Calculated properties

compound, space group, system, theory, remark, result, measured
Ba4TiSb4, P42/nmc, "C on Sb's site, in the growth that favours it most", r2SCAN+rVV10 with HSE06 band edges, -, formation energy with Fermi level in mid gap 5.54 eV, -
monoclinic Ge(PO₄)(OH), #14, -, DFT (r2SCAN), -, theoretical band gap 4.40 eV, -
Sr2Pt8As, Amm2, -, DFT (r2SCAN), -, interband ε2 (3 eV) 12; interband ε2 (5 eV) 5.5, -
Cu7Ag, Fm-3m, dilute Al solute, DFT (r2SCAN), it replaces Ag, heat of solution at saturation -0.46 eV; change of volume -4.0 Å³ per solute atom, -
orthorhombic Ca₃SbN, #63, -, DFT (r2SCAN), -, volume 23.8 Å³/atom, Ca3SbN (Pm-3m): volume 22.87 Å³/atom (diffraction)
PbSnSSe, R-3m, "(10-10) surface, 4.8 Å film", DFT (r2SCAN), doubtful: a label or description may not fit the structure that was computed, surface electron affinity 4.08 eV, -
Co2Pd2AsP, P4mm, -, DFT (r2SCAN), -, formation energy -0.42 eV/atom, -
tetragonal Ni₁₁Ir, #129, -, DFT (r2SCAN), -, density 10.58 g/cm³; energy above competing phases 42 meV/atom; cohesive energy 4.82 eV/atom; states at Fermi level 1.22 per eV per atom, -
tetragonal Ru₅AlSi₄, #123, -, DFT (r2SCAN), -, "electrons per atom (filled shells, Ru 4d) 7.6; band centre from the Fermi level (filled shells, Ru 4d) -3.13 eV; electrons per atom (filled shells, Al 3p) 2.0; band centre from the Fermi level (filled shells, Al 3p) -4.42 eV; electrons per atom (filled shells, Si 3p) 2.5; band centre from the Fermi level (filled shells, Si 3p) -5.22 eV", -
TiSnS4, P-4m2, 2 + 2 superlattice, DFT (r2SCAN), -, electron effective mass 0.53 m_e, -
monoclinic Ag₃Zn₃Al₂, #12, -, DFT (r2SCAN), -, shear modulus 24.2 GPa; Young's modulus 66.7 GPa; Poisson ratio 0.38; density 7.47 g/cm³; hydrostatic bulk modulus 86.9 GPa; universal anisotropy index 5.4, -
trigonal W₂Te₃Se, #156, -, hybrid DFT (HSE06), -, theoretical least direct gap 1.18 eV; theoretical band gap with spin-orbit coupling 0.85 eV, -
ZrSiO₄(100)–Re(0001) interface, -, -, r2SCAN+rVV10, this method failed a lab check: a work of adhesion's change between two substrates, work of separation 1.13 J/m²; work of adhesion (at most twice the metal's surface energy) 1.13 J/m²; contact angle 130 degrees, -
tetragonal ZrPd₅Al, #123, -, DFT (r2SCAN), -, absorption of a small sphere in water (400 to 700 nm) 8.0 μm²/μm³; absorption of a small sphere in water (700 to 1350 nm) 2.5 μm²/μm³, -
Heusler Rh₂NiSn, -, "(110)-oriented surface, 8.6 Å thick film", hybrid DFT (HSE06), -, theoretical band gap 0.00 eV, -
SrLa2PbO6, R-3, -, SevenNet-l3i5 (machine-learned potential), -, lowest optical phonon at the zone centre (negative if imaginary) 101.0 cm⁻¹, -
GdBO3, C2/c, (31-1) surface, DFT (r2SCAN), -, surface energy 0.88 J/m2, -
double perovskite calcium magnesium tungstate, -, -, DFT (r2SCAN), -, mean Bader charge (Ca) 1.61 e; mean Bader charge (Mg) 1.76 e; mean Bader charge (W) 3.13 e; mean Bader charge (O) -1.35 e, -
CuAlSeS, Cc, holes, r2SCAN + spin-orbit coupling, -, Seebeck coefficient at 600 K (doping 1e+18 per cm³) 654 μV/K; Seebeck coefficient at 600 K (doping 1e+19 per cm³) 457 μV/K; Seebeck coefficient at 600 K (doping 1e+20 per cm³) 272 μV/K; Seebeck coefficient at 600 K (doping 1e+21 per cm³) 142 μV/K, -
orthorhombic SbSAt, #62, -, r2SCAN+rVV10, -, "band centre from the valence band top (filled shells, At 6p) -1.58 eV", -
trigonal Zn₂TeSe, #156, "F substituting for Te, in the growth regime where the defect forms most readily", r2SCAN+rVV10 with HSE06 band edges, -, formation energy with Fermi level in mid gap 1.11 eV, -
trigonal Ba₃Te₂Se, #164, -, r2SCAN+rVV10, -, gap slope with pressure -56.5 meV/GPa; theoretical gap slope with log volume 1.97 eV; theoretical least direct gap slope with log volume 2.05 eV; hydrostatic bulk modulus 34.8 GPa, -
cubic Ba₂GdAmO₆, #225, -, DFT (r2SCAN), -, magnetic moment 0.00 μB/atom, -
monoclinic RbSmMgS₃, #11, "Rb 3d photoelectron line, reference: rubidium, in space group 229", DFT (r2SCAN), -, binding energy from the valence band top 109.38 eV; binding energy shift -2.62 eV; initial state part of the shift -3.74 eV; screening part of the shift 1.13 eV, -